crystal, space group, system, method, calculated band-gap energy [eV], measured
monoclinic lanthanum thallium telluride (LaTl₅Te₄), "C2/m, no. 12", -, HSE06 hybrid DFT, 1.3, -
monoclinic NaGeO(AsO₄), "C2/c, no. 15", -, HSE06 hybrid DFT, 4.3, -
rhombohedral CaSiCl, "R3̄m, no. 166", -, HSE06 hybrid DFT, 0.5, -
tetragonal silver palladium oxide (AgPdO₂), "I4₁22, no. 98", -, HSE06 hybrid DFT, 1.3, -
chalcopyrite MgSiP₂, "I4̄2d, no. 122", geometry: r2SCAN, r²SCANh, 2.1, "band gap 2.34 eV (chalcopyrite, UV-vis-NIR transmittance)"
Y6As2Te3Se, C2/m, -, HSE06 hybrid DFT, 0.0, -
BaMgSe2, Cmcm, -, r²SCAN+rVV10, 2.3, -
trigonal silver palladium selenide (AgPd₂Se₃), "P3̄m1, no. 164", -, HSE06 hybrid DFT, 0.2, -